First-principles data

- VCo$_{3}$ (Pm$\bar{3}$m): r²SCAN unit-cell parameter a 3.476 Å, mass density 9.005 g/cc, mean distance to the closest neighbouring atom 2.458 Å; vs experiment: a = 3.564 Å (polycrystal, X-ray diffraction)
- Mg$_{5}$TeSe$_{4}$ (P3m1): r2SCAN+rVV10 and r2SCAN largest thickness-shear coupling k² 6.5 %, largest thin-film piezoelectric coefficient e$_{31}$,f 0.40 C m⁻², maximum energy harvesting figure of merit 2.4 GPa
- ZnAl2Se4 (I-4): r²SCAN largest ω$_{LO}$ among the polar modes 399 cm⁻¹
- Cu2HgSnTe2Se2 (C2): r2SCAN+rVV10 mean atomic volume 26.9 A^3/atom
- UOs3B (Pm-3m): GGA-PBEsol bulk modulus B$_{0}$ 292 GPa
- Ba₄YMn₃O₁₂ (R3̄m), temperature: 600 K: r2SCAN+U frequency at 50% cumulative lattice thermal conductivity 59 cm⁻¹, frequency at 90% cumulative lattice thermal conductivity 247 cm⁻¹
- LaAl$_{4}$Cm$_{3}$O$_{12}$ (R32): HSE calculated electronic band gap 5.75 eV
- tin disulfide (Ibam): HSE06+D3 calculated electronic band gap 3.04 eV; vs experiment: SnS2 (P-3m1): band gap = 2.22 eV (single crystal, n-type, grown by chlorine vapor transport)